At the r2SCAN level, Zr2Hf3Ge3 (space group P63/mcm, No. 193) shows a V/N of 19.3 A^3/atom.
At the r2SCAN level, BaLa2FeS5 (space group I4/mcm) shows a V/N of 24.1 A^3/atom.
According to r2SCAN, a configurationally random alloy of CuAl0.5Sc0.5O2 (space group P63/mmc, No. 194) has a V/N of 11.3 A^3/atom.
At the SCAN+rVV10 level, CoW (space group Pmma, No. 51) shows a V/N of 12.6 A^3/atom.
At the PBEsol level, Sc2GeO5 (space group C2/c, No. 15) (+1% [010] uniaxial strain) shows a V/N of 12.6 A^3/atom. When unstrained Sc2GeO5 (C2/c) is measured, the volume is 12.69 Å³/atom (diffraction).
According to r2SCAN, Nb4SnC2Bi (space group P-6m2, No. 187) has a V/N of 16.4 A^3/atom.
At the PET-OMat-S (machine-learned potential) level, ordered In0.25Al0.75P0.25Sb0.75 (space group R3m, No. 160) shows a V/N of 29.0 A^3/atom.
According to r2SCAN+U, BaCaFe4O8 (space group P-31m) has a V/N of 14.0 A^3/atom. When it is measured, the volume is 13.93 Å³/atom (diffraction).
At the r2SCAN+rVV10 level, GeNbCl5F3 (space group P-1, No. 2) shows a V/N of 23.9 A^3/atom.
According to AM05, ordered Mo0.5W0.5O3 (space group Cmm2, No. 35) has a V/N of 14.0 A^3/atom.
According to r2SCAN, Re3OsN (space group P63mc) has a V/N of 12.6 A^3/atom.
According to HSE06, Mg2HfO4 (space group C2/m) has a V/N of 12.7 A^3/atom.
According to r2SCAN, KSrPtO3 (space group C2/m) has a V/N of 16.1 A^3/atom.
According to r2SCAN, Ca2Au7Zn12 (space group P-6) has a V/N of 17.5 A^3/atom.
According to r2SCAN+U+rVV10, GeW2O7 (space group P-1, No. 2) has a V/N of 10.8 A^3/atom.
According to r2SCAN, SnPtPdBa (space group R3m, No. 160) has a V/N of 25.9 A^3/atom.
At the HSE06+D3 level, cesium tetrafluorobromate (CsBrF4) (space group Immm, No. 71) shows a V/N of 19.6 A^3/atom.
According to r2SCAN, InScY2 (space group Imm2, No. 44) has a V/N of 27.9 A^3/atom.
According to SCAN, δ′-NbN (space group P63/mmc) (+1% biaxial strain in the (11-20) plane) has a V/N of 10.7 A^3/atom. When unstrained NbN (P63/mmc) is measured, the volume is 10.55 Å³/atom (diffraction).
At the Tersoff (force field) level, SiGe (space group Imm2) (-2.4% biaxial strain in the (001) plane) shows a V/N of 21.9 A^3/atom.
At the r2SCAN+rVV10 level, Sn2AgLa8 (space group C2/m, No. 12) shows a V/N of 32.5 A^3/atom.
At the r2SCAN level, Pb3Ga2La2 (space group C2/m, No. 12) shows a V/N of 28.9 A^3/atom.
At the MACE-MPA-0 (machine-learned potential) level, HfSc3N4 (space group Cmmm, No. 65) shows a V/N of 11.4 A^3/atom.
According to r2SCAN, Mg3La2 (space group C2/m) (remark: doubtful: the cells may differ in a second way, such as a distortion that only some of them made, so their differences needn't come from the stated change) has a V/N of 28.6 A^3/atom.